We ran r2SCAN+U on Sr2ErMoO6 (P2_1/c, #14) and found that its square root of the a-axis mean-square displacement of Mo at 298 K is 0.055 Å, its r.m.s. amplitude of vibration of molybdenum parallel to the b axis at 298 K is 0.057 Å, its r.m.s. amplitude of thermal vibration of Mo along the c-axis at T = 298 K is 0.056 Å, its square root of the a-axis mean-square displacement of O at 298 K is 0.090 Å, its r.m.s. amplitude of vibration of oxygen parallel to the b axis at 298 K is 0.094 Å and its r.m.s. amplitude of thermal vibration of O along the c-axis at T = 298 K is 0.093 Å.
When Ba2Cu2TeSeF2 (P4mm) is calculated with r2SCAN shifted to the HSE06 gap, the ordinary index no at 589 nm (E ⊥ c) is 2.64 and the refractive index n in the crystallographic c direction at λ = 589 nm is 2.40.
When NbPt3 (P21/m) (-1.2% biaxial strain in the (010) plane) is calculated with PET-OMat-S (machine-learned potential), the E_strained − E_unstrained is 6.267 meV atom⁻¹ and the avg. in-plane stress (+ = tension) is -5.218 GPa.
When Ba2LaGaS5 (P-1, #2) is calculated with r2SCAN+rVV10, the E_above_hull is 12 meV atom⁻¹, the cohesive energy is 5.10 eV per atom and the volumetric mass density is 4.33 g/cc.
When Rb3YBr6 (R-3) is calculated with r2SCAN, the average volume per atom is 41.3 A^3/atom.
When antiperovskite Sc3BIn is calculated with PET-OMAD-S (machine-learned potential), the polycrystalline Poisson's ratio ν (Hill average) is 0.241, the polycrystalline longitudinal sound velocity is 5.636 km/s, the S-wave velocity of the polycrystalline material is 3.294 km/s and the Debye temperature derived from elastic moduli is 401.1 K.
We ran LDA on a (10-10)-oriented surface of platinum monoboride (PtB) (P-3m1, #164) (thickness t = 15.9 Å) and found that its DOS within ~0.2 eV of EF is 0.197 states/eV per atom.
We ran r2SCAN shifted to the HSE06 gap on YbMgNiH4 (P213) and found that its α_direct at λ = 589 nm is 0.00 per μm and its ideal solar cell efficiency for a 0.5 μm thick absorber with direct absorption only is 11.6 %.
We ran r2SCAN on Ti4AuSnC2 (P-6m2) and found that its DOS at the Fermi level is 0.66 per eV per atom.
When terbium orthoniobate (TbNbO4) (C2/c, #15) is calculated with r2SCAN, the energy separation between the two highest valence bands is 0.10 eV.
When RbTbS2 (0001) grown on hexagonal MoS2 (0001) is calculated with r2SCAN+rVV10 with HSE06 band edges (remark: 4f levels left out), the valence band discontinuity ΔEv (positive if higher in RbTbS2) is 0.87 eV and the conduction band discontinuity ΔEc (positive if higher in RbTbS2) is 2.55 eV.
We ran revPBE on CeCu2Si2 (I4/mmm) (remark: in its own antiferromagnetic order) and found that its net spin moment is 0.00 Bohr magnetons per atom.
When Ba2Co(BO3)2 (C2/m) is calculated with HSE06, the calculated smallest valence-to-conduction band separation at the same k-point is 4.63 eV.
We ran HISS on the (100) surface of RbK2NbO4 (I-42m) (11.8 Å film) and found that its calculated lowest direct band-gap energy E_dir is 5.158 eV.
We ran r2SCAN on HfSnF6 (Fm-3m, #225) and found that its E_above_hull is 75 meV atom⁻¹, its cohesive energy is 5.24 eV per atom, its volumetric mass density is 4.00 g/cc and its ΔHf (incl. SOC) is -3.369 eV per atom.
We ran HSE06 on Sr2Fe2O5 (Fmmm, #69) and found that its calculated smallest valence-to-conduction band separation at the same k-point is 3.32 eV, its volumetric mass density is 4.97 g/cc and its energy relative to competing phases is 26 meV atom⁻¹. Experiment gives Sr2Fe2O5 (Ima2) a band gap of 2.0 eV (film, optical transmission edge).
We ran r2SCAN on MgNiIrSn (I-4m2, #119) and found that its imaginary part of the dielectric constant due to interband transitions at 3 eV is 11 and its imaginary part of the dielectric constant due to interband transitions at 5 eV is 9.5.
We ran r2SCAN+SOC on Na2BaSnO4 (I-42m, #121) and found that its SOC-induced valence-band spin splitting is 16 meV, its coefficient α of the SOC-induced valence-band spin splitting is 0.10 eV Å and its SOC-induced conduction-band spin splitting is 0.00 meV.
When ordered Hf0.5Ti0.5O2 (P-1, #2) is calculated with r2SCAN, the electron effective mass is 6.68 m0.
When MoCrAl2B2 (Amm2, #38) is calculated with r2SCAN, the formation energy per atom is -0.38 eV per atom.
We ran r2SCAN on CsLiZrS3 (Cmcm, #63) and found that its average Bader volume per Cs atom is 35.9 Å³, its average Bader volume per Li atom is 3.2 Å³, its average Bader volume per Zr atom is 12.8 Å³ and its average Bader volume per S atom is 32.0 Å³.
We ran r2SCAN on La2Pt3Al4Ge (P-4m2, #115) and found that its Re εr at 633 nm wavelength is -2.9 and its imaginary dielectric function ε2(633 nm) is 17.
We ran r2SCAN on manganese selenogallate (MnGa2Se4) (I-42m, #121) (temperature: 300 K) and found that its wavenumber below which vibrational modes carry 50% of the heat current is 39 cm⁻¹ and its wavenumber below which vibrational modes carry 90% of the heat current is 87 cm⁻¹.
We ran r2SCAN+rVV10 on Ba3SnO (110)/hexagonal MoS2 (0001) and found that its shortest nearest-neighbor distance across the interface is 3.05 Å and its interfacial dipole energy is -2.91 eV.
When SrCuAu4Zn2 (R-3m, #166) is calculated with r2SCAN, the Sr 4d PDOS at EF (states/eV/Sr atom) is 0.47, the Cu 3d PDOS at EF (states/eV/Cu atom) is 0.091, the Au 5d PDOS at EF (states/eV/Au atom) is 0.060 and the Zn 3d PDOS at EF (states/eV/Zn atom) is 0.006.
We ran r2SCAN+rVV10 on C8H16N2O6Zn (P2_1/c, #14) and found that its electron effective mass is 5.60 m0.
When kesterite Ag2ZnSnTe4 is calculated with r2SCAN+SOC (remark: The undoped crystal's own electrons and holes change the coefficient by 10 μV/K or more up to 10¹⁹ per cm³ at 600 K and up to 10¹⁹ at 900 K, and the second set's often at heavier doping and lower temperature too. Those values, of which some even have their sign reversed, hang on the gap, and on giving electrons and holes the same relaxation time. r2SCAN usually makes a gap too narrow. HSE06 gives these bands a gap of 0.69 eV), the Seebeck tensor component Saa at 300 K without doping is -357 μV K⁻¹, the Seebeck tensor component Saa at 600 K without doping is -167 μV K⁻¹, the Seebeck tensor component Saa at 900 K without doping is -92 μV K⁻¹, the thermoelectric power of the undoped crystal parallel to the c axis at 300 K is -302 μV K⁻¹, the thermoelectric power of the undoped crystal parallel to the c axis at 600 K is -136 μV K⁻¹ and the thermoelectric power of the undoped crystal parallel to the c axis at 900 K is -30 μV K⁻¹.
We ran HISS on FePTe (P2_1/c, #14) and found that its calculated lowest direct band-gap energy E_dir is 2.128 eV.
When Cs3VCl6 (P21/c) is calculated with r2SCAN+U+rVV10, the net spin moment is 0.20 Bohr magnetons per atom.
When K2NaAlBi2 (Ibam, #72) is calculated with r2SCAN+rVV10, the number of 3p electrons per potassium atom in filled states is 6.0, the K 3p-band center vs. VBM (occupied states) is -14.80 eV, the number of 3p electrons per aluminum atom in filled states is 1.9, the number of 6s electrons per bismuth atom in filled states is 1.7, the Bi 6s-band center vs. VBM (occupied states) is -10.11 eV and the number of 6p electrons per bismuth atom in filled states is 4.2.
We ran r2SCAN on PdPtZn2 (P4/mmm, #123) and found that its ratio of absorption cross-section to particle volume for a small sphere suspended in water at wavelengths of 400 to 700 nm is 22 μm²/μm³ and its ratio of absorption cross-section to particle volume for a small sphere suspended in water at wavelengths of 700 to 1350 nm is 5.3 μm²/μm³.
When amorphous zirconium titanium bismuth oxide (Ti/(Zr+Ti+Bi) = 0.3, Bi/(Zr+Ti+Bi) = 0.2) is calculated with r2SCAN+rVV10 (remark: a learned potential made the glass; this method failed its lab check; its conductivities tend to be low), the κAF(600 K) is 1.05 W/mK.